Simulation summary

At the r²SCAN level, the Ta8B11(120) surface (Imm2) shows a vacuum work function of 4.32 eV.
According to r2SCAN+rVV10, Au2RuF8 (P-1) has a compression modulus of 29 GPa.
At the r²SCAN level, RaMg2H6 (P4/mmm) shows a main component V_zz of the EFG tensor at Ra of -11.1 ×10²¹ V/m², a η of the EFG at Ra of 0.00, a main component V_zz of the EFG tensor at Mg of -0.64 ×10²¹ V/m², a η of the EFG at Mg of 0.00, a modulus of the magnesium nuclear quadrupole coupling e²Qq/h of 3.10 MHz and a highest ν_NQR(Mg) of 0.929 MHz.
As measured, KMgF3 (Pm-3m) has a highest zone-centre phonon of 456.7 cm⁻¹ (single crystal, infrared reflectivity at room temperature). According to PET-OMAD, harmonic, on a structure that the potential relaxed and DFT didn't, perovskite KMgF3 (Pm-3m) (remark: without LO-TO splitting) has a highest optical phonon frequency at Γ of 470 cm^-1.
At the r²SCAN level, LiVO3 (R3c) shows a hydrostatic charge constant (d_h) of 8.9 pC/N, a lowest eigenvalue of the piezoelectric strain tensor d_3jk (field along polar axis 3) of 0.2 pC/N, a maximum shear piezoelectric coefficient of 190.1 pC/N and a maximum thickness-shear mode (TSM) coupling k² of 71.9 %.
According to SevenNet-l3i5 (machine-learned potential), Li6AsO5I (F-43m) has an E_form of -1.79 eV per atom.
According to r2SCAN and r2SCAN+rVV10, Tl4PbI6 (Pbam) has a high-frequency relative permittivity of 6.24, an ionic contribution to the dielectric constant of 14.0, a refraction index of 2.50, a Δn of 0.013, a below-bandgap Fresnel reflectance of 0.183 and an electronic part of the polarisability (α_el) of 64.9 Å³ per formula unit.
According to r²SCAN, SrAuGa (P-6m2) has a ħω_p of 5.49 eV, an RMS Fermi velocity of 7.44 ×10⁵ m/s, a product of electrical resistivity ρ and carrier mean free path λ of 12.9 ×10⁻¹⁶ Ω m², a smallest principal plasma frequency of 5.09 eV, a maximum plasma energy ħω_p of 5.67 eV and a best-axis ρλ of 12.9 ×10⁻¹⁶ Ω m².
At the r2SCAN+rVV10 level, Mg3O2(TeO3) (P-1) shows a volumetric mass density of 4.09 g/cm^3, a decomposition energy (negative if stable) of 149 meV per atom and a cohesive energy E_c of 4.76 eV per atom.
According to r²SCAN, YPd2In3 (Immm) has an average net Bader charge per Y atom of 1.73 e, an average net Bader charge per Pd atom of -1.10 e and an average net Bader charge per In atom of 0.16 e.
At the LDA level, Zr4CuPdAs6 (I-42m) (remark: doubtful: it includes the strain energy of another functional's geometry) shows an E_form of -0.82 eV per atom.
According to r2SCAN+rVV10, Rh(110) [Fm-3m] on top of WC(10-10) [P-6m2] has an ideal work of separation (W_sep) of 4.67 J/m2, a shortest distance across the interface of 1.95 Å and a contact potential difference Φ(Rh) − Φ(WC) of -0.80 eV.
According to r²SCAN, Pt12AlSn3 (P4/mmm) has an absorption cross section per unit volume of a small sphere in water from 400 to 700 nm of 9.7 μm²/μm³ and an absorption cross section per unit volume of a small sphere in water from 700 to 1350 nm of 2.1 μm²/μm³.
According to HSE12, NbRh2 (Fd-3m) has a lowest zone-center optical phonon frequency (negative if imaginary) of -145.2 cm^-1.
According to r2SCAN+rVV10, Cd4GeSe6 (Cc) has a bulk-to-shear modulus ratio of 2.13, a longitudinal wave velocity of 3.29 km/s, a shear wave velocity of 1.77 km/s, an average speed of sound of 1.97 km/s, a Debye temperature T_D of 197 K and a minimal lattice thermal conductivity (k_min) of 0.43 W/m-K.
At the r2SCAN+rVV10 level, BaCaIr2Si2 (P4mm) shows a local magnetic moment on Ba of 0.03 μB.